First-principles data

With HSEsol, we obtain for tungsten silicide (WSi) (P213) a calculated bandgap of 0.00 eV.
Calculations on barium metaniobate (Pmma) with r2SCAN yield a calculated bandgap of 2.34 eV. Measurements on BaNb2O6 (C2221) find a band gap of 3.84 eV (powder, diffuse reflectance).
Calculations on Sn2Y2Cu2As3P (Cm) with PBEsol yield a calculated bandgap of 0.00 eV.
With HSE06, we obtain for Sr2FeAlO6 (P4/mmm) a calculated bandgap of 0.00 eV.
Calculations on Na2In2SiS6 (Cc) with r2SCAN0 yield a calculated bandgap of 4.51 eV. As measured, Na2In2SiS6 (Cc) has a band gap of 3.27 eV (monoclinic).
With HSE06, we obtain for KCaNb2O6F (Imma) a calculated bandgap of 4.41 eV.
Calculations on hafnium tin selenide (HfSn4Se10) (P-3m1) (under biaxial strain of -1% in the (0001) plane) with HSE06@PBE yield a calculated bandgap of 1.14 eV.
With HSE06, we obtain for Hf6MnAsP (P-6) (FM) a calculated bandgap of 0.00 eV.
Calculations on calcium yttrium silicide (CaY2Si2) (P4/mbm) with HSE06 yield a calculated bandgap of 0.00 eV.
With HSE06+D3(BJ), we obtain for ZrTiS3Se (Cm) a calculated bandgap of 0.47 eV.
Calculations on CaCl2-type calcium bromide (Pnnm) with r2SCAN0 yield a calculated bandgap of 7.04 eV.
With HSE06, we obtain for terbium niobium silicide (TbNbSi) (P4/nmm) a calculated bandgap of 0.00 eV.